Experimental results

Measurements on Nd2BiN (P4/nmm, 8 atoms per cell) yield a unit-cell volume of 201.9 Å³.

Measurements on CuCl (γ, cubic, F-43m, Z = 4, 298 K) yield a unit-cell volume of 158 Å³.

By experiment, one obtains for AgTe4Au (P2/c, 12 atoms per cell, diffraction) a unit-cell volume of 333.1 Å³.

Measurements on BaMnO3 (15R hexagonal perovskite, R-3m, hexagonal axes, 75 atoms per cell, 300 K, hexagonal setting, powder XRD) yield a unit-cell volume of 988.8 Å³.

Measurements on BaMgSiO4 (stuffed tridymite derivative, P63, Z = 6, powder) yield a unit-cell volume of 630.6 Å³.

By experiment, one obtains for SmFe4P12 (Im-3, Z = 2, X-ray diffraction) a unit-cell volume of 474.4 Å³.

By experiment, one obtains for Fe2TiO4 (ulvöspinel, Fd-3m, 56 atoms per cell) a unit-cell volume of 621.7 Å³.

By experiment, one obtains for C9H20Br5N (I-4, Z = 2, 123 K, diffraction) a unit-cell volume of 814.5 Å³.

Measurements on RbH2AsO4 (I-42d, Z = 4, 298 K) yield a unit-cell volume of 453.5 Å³.

Measurements on CuH12PdC4N8 (Pnma, 104 atoms per cell, 100 K, diffraction) yield a unit-cell volume of 1092 Å³.

By experiment, one obtains for LuFe2O4 (rhombohedral layered LuFe2O4, R-3m, hexagonal axes, 21 atoms per cell, ceramic, hexagonal setting, X-ray diffraction) a unit-cell volume of 257.5 Å³.

Measurements on LuPO4 (xenotime, I41/amd, 24 atoms per cell) yield a unit-cell volume of 273.6 Å³.

By experiment, one obtains for RhGe4 (P3121, Z = 3, 290 K, X-ray diffraction) a unit-cell volume of 259.1 Å³.

Measurements on SnAs (B1, Fm-3m, Z = 4) yield a unit-cell volume of 186.8 Å³.

By experiment, one obtains for EuCl3 (hexagonal, P63/m, Z = 2) a unit-cell volume of 194.4 Å³.

Measurements on NdCo9Si4 (tetragonal derivative of NaZn13 type, I4/mcm, 56 atoms per cell, x-ray diffraction) yield a unit-cell volume of 698.1 Å³.

Measurements on Cu2HgGeTe4 (tetragonal, I-42m, 16 atoms per cell) yield a unit-cell volume of 445.9 Å³.

Measurements on PbRb2P4O12 (I-4, 38 atoms per cell) yield a unit-cell volume of 593 Å³.

By experiment, one obtains for ZnGa2O4 (spinel, Fd-3m, 56 atoms per cell, single crystal, 298 K) a unit-cell volume of 578.8 Å³.

Measurements on Cr2MnO4 (spinel, Fd-3m, 56 atoms per cell) yield a unit-cell volume of 604 Å³.

Measurements on Ag2Te3Mo3O16 (C2, Z = 2, 293 K, diffraction) yield a unit-cell volume of 682.8 Å³.

By experiment, one obtains for Sc3IrC4 (C2/m, 32 atoms per cell, diffraction) a unit-cell volume of 370.1 Å³.

By experiment, one obtains for ErNiB4 (I4/mmm, 48 atoms per cell, 298 K) a unit-cell volume of 478.5 Å³.

By experiment, one obtains for RbPSe3 (P3121, 30 atoms per cell, 100 K, diffraction) a unit-cell volume of 876.5 Å³.

By experiment, one obtains for LiCN (Pnma, 12 atoms per cell, diffraction) a unit-cell volume of 212.3 Å³.

By experiment, one obtains for Ca3Au (Pnma, Z = 4, diffraction) a unit-cell volume of 528.5 Å³.

By experiment, one obtains for Al3Pd5 (Pbam, Z = 2, diffraction) a unit-cell volume of 224.4 Å³.

Measurements on SrCrO3 (cubic perovskite, Pm-3m, 5 atoms per cell) yield a unit-cell volume of 55.7 Å³.

By experiment, one obtains for Mo (bcc, Im-3m, 2 atoms per cell, polycrystal, 298 K, sintered bar and arc-cast ingot, polished section) a unit-cell volume of 31.17 Å³.

By experiment, one obtains for C7H6Cl2O3S (P-1, 38 atoms per cell, 180 K, diffraction) a unit-cell volume of 470.7 Å³.

By experiment, one obtains for BaPb2C2O6F2 (R-3m, hexagonal axes, Z = 3, 293 K, diffraction) a unit-cell volume of 547.2 Å³.

By experiment, one obtains for U3Bi4 (Th3P4 type, I-43d, Z = 4) a unit-cell volume of 817.4 Å³.